DFT results

At the r²SCAN level, stannite-type copper cadmium tin selenide shows an average linear coefficient of thermal expansion (CTE) at 1000 K of 10.0 10⁻⁶/K and an average linear coefficient of thermal expansion (CTE) at 1300 K of 10.0 10⁻⁶/K. According to r²SCAN, ZrTi₂Ni₃PdAs₄ (space group Pm, No. 6) has a Zr 4d electron count per atom (filled states) of 3.1, an occupied Zr 4d band center relative to the Fermi level of -3.10 eV, a Ti 3d electron count per atom (filled states) of 3.0, an occupied Ti 3d band center relative to the Fermi level of -2.33 eV, a Ni 3d electron count per atom (filled states) of 8.9 and an occupied Ni 3d band center relative to the Fermi level of -2.26 eV. At the r2SCAN+U level, columbite iron(II) niobate shows a net spin moment of 0.00 μB per atom. At the r²SCAN level, LiLa₂Al₃ (space group R-3m, No. 166) shows a mean atomic volume of 22.7 Å³/atom. At the r²SCAN level, Hf₂Cr₄Si₅ (space group Ibam, No. 72) shows a DOS(E_F) (with SOC) of 0.46 per eV per atom and a spin-orbit-corrected cohesive energy E_coh of 4.95 eV per atom. At the r²SCAN level, tetragonal YOCl (space group P4/nmm) shows a mean atomic volume of 16.9 Å³/atom. Experimentally, it has a volume of 16.75 Å³/atom (diffraction). According to r2SCAN+rVV10, KInO (space group C2/m, No. 12) has a mean atomic volume of 22.2 Å³/atom. At the r²SCAN level, NbGe (space group Cmcm, No. 63) shows a PDOS(E_F) of niobium 4d orbitals per eV per atom of Nb of 0.67, a PDOS(E_F) of germanium 4s orbitals per eV per atom of Ge of 0.010 and a PDOS(E_F) of germanium 4p orbitals per eV per atom of Ge of 0.12. According to PBEsol, a (010) slab of Si₃Ge₂Sn (space group Cm, No. 8) (hydrogen-terminated film, 6.0 Å thick) has a surface electron affinity χ of 3.39 eV. At the HSE06 + SOC level, holes in LaSc3S6 (space group P21/m) shows a Seebeck coefficient at 300 K and a carrier concentration of 1e+18 cm⁻³ of 443 μV/K, a Seebeck coefficient at 300 K and a carrier concentration of 1e+19 cm⁻³ of 250 μV/K, a Seebeck coefficient at 300 K and a carrier concentration of 1e+20 cm⁻³ of 91 μV/K and a Seebeck coefficient at 300 K and a carrier concentration of 1e+21 cm⁻³ of 6 μV/K. At the r2SCAN+rVV10 level, an ε-GaSe (0001)/hexagonal Si₃N₄ (0001) stack shows a work per unit area to separate the interface into two free surfaces of 0.413 J/m², a minimum atom–atom distance between film and substrate of 2.73 Å and an interface dipole potential step ΔV of -1.43 eV. According to r²SCAN, the (01-12) surface of Sr3GeN3 (space group R-3) (ending in Sr over N) has a perpendicular relaxation of the outermost strontium atoms away from the slab's central plane of -0.04 Å. According to HSE06, interstitial O in HoAsO4 (space group I41/amd) (remark: 4f levels left out) has a transition level ε(-/2-) measured from the VBM of 3.45 eV and a transition level ε(-/2-) measured down from the CBM of 2.63 eV. At the r²SCAN level, BaSrAuGeSi₂ (space group Fmmm, No. 69) shows a V_zz(Ba) of -4.34 ×10²¹ V/m², an asymmetry parameter η of the Ba EFG tensor of 0.96, an absolute value of eQV_zz/h at the barium nucleus of 24.8 MHz, a highest pure quadrupole resonance frequency of barium of 14.2 MHz, a V_zz(Sr) of -1.25 ×10²¹ V/m² and an asymmetry parameter η of the Sr EFG tensor of 0.96. According to r²SCAN, CrPt₆Cu₅ (space group Immm, No. 71) (remark: metallic, and in good metals electrons carry most of the heat) has a bulk modulus divided by modulus of rigidity of 2.87, a longitudinal sound velocity of 4.46 km/s, a transverse speed of sound of 2.17 km/s, a Debye sound velocity v_D of 2.44 km/s, a Debye temperature (Θ_D) of 305 K and a minimal lattice thermal conductivity (k_min) of 0.86 W/m·K. According to r2SCAN+rVV10, Zr₂Se (space group Pnnm, No. 58) has a mass density of 7.21 g cm⁻³, a ΔE vs. competing phases of -16 meV atom⁻¹, a cohesive energy of the solid of 5.98 eV per atom and a total density of states (TDOS) at E_F of 0.59 per eV per atom. According to r2SCAN+U, Fe₂Pt₂O₇ (space group Fd-3m, No. 227) has a V_zz(Fe) of -3.91 ×10²¹ V/m² and an asymmetry parameter η of the Fe EFG tensor of 0.05. At the r²SCAN level, NiRhCuSn (space group F-43m) shows a small-sphere absorption in water over the 400–700 nm range of 23 μm²/μm³ and a small-sphere absorption in water over the 700–1350 nm range of 7.1 μm²/μm³. At the r²SCAN level, LaAsO4 (space group I41/a) shows a stiffness coefficient c11 of 214 GPa, a stiffness coefficient c12 of 118 GPa, a stiffness coefficient c13 of 98.0 GPa, a stiffness coefficient c33 of 188 GPa, a stiffness coefficient c44 of 55.4 GPa and a stiffness coefficient c66 of 64.0 GPa. According to r2SCAN+rVV10, C₁₄H₁₃NO₃S (space group P-1, No. 2) has an energy above the convex hull of 205 meV atom⁻¹, a cohesive energy of the solid of 5.03 eV per atom and a mass density of 1.56 g cm⁻³. According to r2SCAN+rVV10, HgBeTe₂ (space group Pna2₁, No. 33) has a mean atomic volume of 27.7 Å³/atom. According to PBEsol, YHfPt₄Ga₂ (space group P-6m2, No. 187) has a near-Fermi-level density of states (DOS, window half-width ≈ 0.2 eV) of 0.488 states/eV per atom, a G_H of 57.27 GPa, a Young's modulus (Voigt–Reuss–Hill average) of 154.1 GPa, an elastic stiffness c11 of 258.1 GPa, an elastic stiffness c12 of 156.7 GPa and an elastic stiffness c13 of 107.6 GPa. According to r²SCAN, FeCo₇ (space group Im-3m, No. 229) has a maximum local magnetic moment of 3.00 Bohr magnetons, a magnetisation μ_0M of 2.15 T, a magnitude of the spin polarisation of the Fermi-level density of states of 69 % and an energy change from FM to the most stable non-FM ordering of 187 meV per magnetic atom. At the HSE06 level, Fe₂RuSn₃ (space group Imma, No. 74) (remark: doubtful: it includes the strain energy of another functional's geometry) shows an enthalpy of mixing ΔH_mix from the P6/mmm end members FeSn and RuSn of -87.92 meV atom⁻¹.